Calculated properties

We ran DFT-r2SCAN on HgZn2PuO6 [P1] and found that its cell volume per atom is 14 A^3/atom.

We ran DFT-r2SCAN on KAu3Si2 [C2/m] and found that its cell volume per atom is 23 A^3/atom.

We ran DFT-PBEsol on AgMg2GaSe4 [I-42m] and found that its static k value is 9.

When KTlSr2Cl6 [R3] is calculated with r²SCAN+rVV10, the hull distance is 63 meV atom⁻¹, the cohesive energy E_c is 3.91 eV atom⁻¹, the calculated density is 3.21 g/cm^3 and the SOC-corrected formation energy is -2.389 eV atom⁻¹.

We ran r²SCAN+rVV10 on NiSi2 (110) with a La2Si2O7 (011) overlayer (remark: this method missed its lab check) and found that its static dielectric constant κ of the film's parent bulk crystal perpendicular to the interface is 11.3 and its optical permittivity ε_opt of the film material (bulk crystal, along the film normal) is 3.26.

When CaPd(BO3)2 [R-3] is calculated with DFT-r2SCAN, the B_0 is 133 GPa.

We ran DFT-r2SCAN on Cd3BeO4 [Pmn21] (600 K) and found that its a-axis lattice thermal conductivity is 2.4 W/(m K), its lattice thermal conductivity along the b axis is 1.9 W/(m K) and its phonon thermal conductivity parallel to c is 2.8 W/(m K).

When perovskite TlCrO3 is calculated with r²SCAN+U, the total magnetic moment per atom is 0.0 μ_B/atom.

When the interface of Hg0.3125Mg0.6875Se0.25Te0.75 with InxAl1−xSb (x = 0.8125) on a (110) Cd0.3125Mg0.6875Te substrate is calculated with HSE06 + SOC, the VBO (Hg0.3125Mg0.6875Se0.25Te0.75 relative to In0.8125Al0.1875Sb) is -0.927 eV, the calculated bandgap of Hg0.3125Mg0.6875Se0.25Te0.75 is 1.41 eV and the calculated bandgap of In0.8125Al0.1875Sb is 0.382 eV.

We ran DFT-r2SCAN on Pd3AsS5 [P212121] and found that its total magnetic moment per atom is 0.0 μ_B/atom.

We ran PBEsol+DMFT on YCr4C4 [I4/m] and found that its largest screened d-shell local moment in the paramagnetic phase is 0.311 μ_B, its largest instantaneous d-electron local moment is 1.872 μ_B and its quasi-particle mass in units of the bare band mass is 1.307.

When Ti2NbAu [P4/mmm] (at the lattice parameters of Zr2NbAu) is calculated with DFT-r2SCAN, the minimum optical phonon frequency ω_min at the Γ point (imaginary modes negative) is 72.45 1/cm.

When Mn4AlGeC2 [P-6m2] is calculated with DFT-r2SCAN, the resistivity × MFP, worst axis is 28.1 ×10⁻¹⁶ Ω m².

When YF3 (010) with an Ag (100) overlayer is calculated with r²SCAN+rVV10, the minimum interfacial distance is 2.66 Å and the interface dipole potential step ΔV is 0.418 eV.

We ran DFT-r2SCAN on NiCu3 [P-6m2] and found that its CIELAB lightness is 85, its a* value is 0.00, its b* is 5 and its C* value in CIELAB color space is 5.

We ran r²SCAN with HSE06 band edges on a gallium-for-tin substitution in ZrNiSn half-Heusler (at the chemical potential limit most favorable to the defect) and found that its E_f(q = 0, E_F = E_VBM) is 0.73 eV and its E_f(q = -1, E_F = E_VBM) is 0.76 eV.

We ran r²SCAN+rVV10 on BaAl4Te7 [Pmn21] and found that its electron mass parallel to the a-axis is 0.17 m0, its electron effective mass m_e* along the c direction is 0.92 m0 and its electron effective mass along b is 2.0 m0.

When hcp Cd [P63/mmc] (-1.5% [11-20] uniaxial strain) is calculated with optPBE-vdW, the minimum optical phonon frequency ω_min at the Γ point (imaginary modes negative) is 16.78 1/cm.

We ran EAM (force field) on MoSi2-type Ti2Pd and found that its cell volume per atom is 17 A^3/atom. Experiment gives Ti2Pd (I4/mmm) a volume of 16.00 Å³/atom (diffraction).

We ran DD-RSH-CAM on a sulfur vacancy defect in MgCd4S5 [R3m] (Wyck. 3a, frac. coords. 0 0 0.15) and found that its (0/2+) CTL above the VBM is 1.76 eV and its (0/2+) CTL below the CBM is 1.29 eV.

When Cc Cu2GeS3(010) on Fdd2 Ag2O3(010) is calculated with r²SCAN+rVV10 with HSE06 band edges, the VBO (Cu2GeS3 relative to Ag2O3) is 0.89 eV and the CBO (Cu2GeS3 relative to Ag2O3) is 0.42 eV.

When Sc2Ni2Rh4C [I4/mmm] is calculated with DFT-r2SCAN, the resistivity × MFP, worst axis is 16.9 ×10⁻¹⁶ Ω m² and the current spin polarisation P is -20 %.

We ran DFT-r2SCAN on Fr2Rb3AtO6 [C2/m] and found that its m_e* at 3° from the ab-plane normal is 0.54 m0, its electron effective mass along b is 0.59 m0 and its m_e* at 3° from a is 0.68 m0.

When a random alloy of MgGe0.625Si0.375As2 [I-42d] is calculated with DFT-r2SCAN, the alloy mixing energy E_mix is 0.5 meV atom⁻¹, the regular-solution coefficient of the mixing energy is 0.009 eV per shared site, the calculated density is 3.95 g/cm^3 and the relative volume deviation from Vegard's law is 0.0 %.

We ran DFT-r2SCAN on Ce2Mg17Ru4 [I-42m] (remark: metallic, and in good metals electrons carry most of the heat) and found that its K/G is 1.62, its compressional wave velocity is 5.23 km/s, its v_t is 3.04 km/s, its average speed of sound is 3.37 km/s, its Debye temperature is 363 K and its κ_ph,min is 0.82 W/(m K).

When Hf5Co2Au [I4/mcm] is calculated with DFT-r2SCAN, the Hf-5d N(E_F) per eV per Hf atom is 0.80, the Co-3d N(E_F) per eV per Co atom is 0.73 and the Au-5d N(E_F) per eV per Au atom is 0.074.

We ran r²SCAN+U on AgCoIrF6 [P-31c] and found that its average spin moment per Co atom including induced moments is 3 μ_B.

When a copper vacancy defect in YCuTeS [P21/c] is calculated with DFT-HSE06, the acceptor ionization energy (−/0) is 0.01 eV and the (−/0) CTL below the CBM is 1.12 eV.

We ran BLYP on TiPtAg [I4mm] and found that its DOS near E_F (about ±0.2 eV) is 0.555 states/eV per atom and its average Fermi velocity is 3.401 10⁵ m/s.

When holes in Ge2TeSe [Pm] is calculated with r²SCAN + SOC (remark: The undoped crystal's own electrons and holes change the coefficient by 10 μV/K or more up to 10¹⁸ per cm³ at 300 K, up to 10¹⁹ at 600 K and up to 10²⁰ at 900 K, and the second set's often at heavier doping and lower temperature too. Those values hang on the gap, and on giving electrons and holes the same relaxation time. r2SCAN usually makes a gap too narrow. HSE06 gives these bands a gap of 0.11 eV), the thermoelectric power (TEP) at 900 K with doping of 1e+18 per cubic centimetre is 57 μV K⁻¹, the thermoelectric power (TEP) at 900 K with doping of 1e+19 per cubic centimetre is 96 μV K⁻¹, the thermoelectric power (TEP) at 900 K with doping of 1e+20 per cubic centimetre is 205 μV K⁻¹ and the thermoelectric power (TEP) at 900 K with doping of 1e+21 per cubic centimetre is 100 μV K⁻¹.

When HfZrAl4 [F-43m] is calculated with vdW-DF2, the enthalpy of formation is -0.5 eV atom⁻¹.

When orthorhombic BiVO4 (010) on an AlInN2 (010) [wurtzite (10-10)] substrate is calculated with r²SCAN+rVV10 with HSE06 band edges, the VBO (BiVO4 relative to AlInN2) is -1.53 eV.